Calculated properties

As measured, LiAlS3O6Cl4 (Pnma) has a volume of 21.41 Å³/atom (diffraction). Calculations on LiAlS3O6Cl4 (space group Pnma, No. 62) with r2SCAN+rVV10 yield a volume of 19.7 Å³/atom. Calculations on Si4C3Ge (space group P-43m) (at 4 GPa) with MS2 yield a volume of 12.4 Å³/atom. With rev-vdW-DF2, we obtain for VMoS2Se2 (space group R3m) a volume of 18.8 Å³/atom. With DFT-r2SCAN, we obtain for Hf8RhCu3 (space group P4/mmm, No. 123) a volume of 18.6 Å³/atom. Calculations on Zr6Ti12O (space group R-3m, No. 166) with DFT-r2SCAN yield a volume of 18.5 Å³/atom. With r2SCAN+U, we obtain for Li3MnTeO6 (space group C2, No. 5) a volume of 10.2 Å³/atom. With PET-OMat-S (machine-learned potential), we obtain for Pd2NiGa (space group P4/mmm, No. 123) a volume of 13.9 Å³/atom. With N12, we obtain for Sc6Zn5In (space group Cmmm, No. 65) a volume of 18.8 Å³/atom. Calculations on Rb3CrCl7 (space group P4/mbm) with r2SCAN+U+rVV10 yield a volume of 28.1 Å³/atom. With DFT-r2SCAN, we obtain for Ti3TaGe2C2 (space group P3m1, No. 156) a volume of 13.5 Å³/atom. Calculations on VNi4S4 (space group I-42m) with DFT-PBEsol yield a volume of 14.7 Å³/atom. With DFT-r2SCAN, we obtain for Gd3Nb4O3 (space group Cm, No. 8) a volume of 18.0 Å³/atom. With DFT-r2SCAN, we obtain for Ta28O33 (space group Amm2, No. 38) a volume of 12.3 Å³/atom. Calculations on Ir2CoPdSi2 (space group P3m1, No. 156) ((0001)-plane biaxial strain: -1%) with PET-OMat-S (machine-learned potential) yield a volume of 13.3 Å³/atom. With SCAN, we obtain for Nb2SiC (space group P63/mmc) a volume of 13.8 Å³/atom. Calculations on Au8Zn2Al (space group C2/m, No. 12) with DFT-r2SCAN yield a volume of 16.9 Å³/atom. Calculations on Ba2PtCu (space group P2_1/m, No. 11) with BEEF-vdW yield a volume of 31.9 Å³/atom. In the lab, C8H6Cd2I4N4 (P21/c) shows a volume of 16.58 Å³/atom (223 K, diffraction). With r2SCAN+rVV10, we obtain for C8H6Cd2I4N4 (space group P21/c) a volume of 16.2 Å³/atom. With DFT-r2SCAN, we obtain for HfTe (space group P4/nmm, No. 129) a volume of 25.8 Å³/atom. Calculations on YPd4Si2 (space group P42/mnm) with DFT-r2SCAN yield a volume of 16.2 Å³/atom. Calculations on Ca2Ni5B4 (space group C2/m, No. 12) with DFT-r2SCAN yield a volume of 11.9 Å³/atom. Calculations on SrLu2S4 (space group Fd-3m, No. 227) with DFT-r2SCAN yield a volume of 27.2 Å³/atom. With HISS, we obtain for CoNiCuSn2 (space group P3m1, No. 156) ((11-20)-plane biaxial strain: +1%) a volume of 15.4 Å³/atom. With r2SCAN+SOC, we obtain for Zr2S (space group P6_3/mmc, No. 194) a volume of 20.4 Å³/atom. With DFT-r2SCAN, we obtain for Pd4Zn2GaGe (space group P4/mmm) a volume of 14.3 Å³/atom. With DFT-r2SCAN, we obtain for La4Sn2N (space group I4/mmm, No. 139) a volume of 30.4 Å³/atom. Calculations on Ti2Rh2Sn (space group P4/mbm, No. 127) with DFT-r2SCAN yield a volume of 16.3 Å³/atom. In the lab, RhF3 (R-3c) shows a volume of 11.64 Å³/atom (diffraction). With DFT-r2SCAN, we obtain for RhF3 (space group R-3c) a volume of 11.7 Å³/atom. With r2SCANh, we obtain for Mg24OsMo7N32 (space group Cm) a volume of 12.7 Å³/atom. Calculations on CaAlGaTe4 (space group Ama2) with PET-OMat-S (machine-learned potential) yield a volume of 32.4 Å³/atom. Calculations on KRbLaYTe4 (space group P2/m, No. 10) ((001)-plane biaxial strain: +0.8%) with PET-OMat-S (machine-learned potential) yield a volume of 39.5 Å³/atom. With r2SCAN+rVV10, we obtain for PbYAuO5 (space group P42_12, No. 90) (ISPIN = 1) a volume of 12.6 Å³/atom.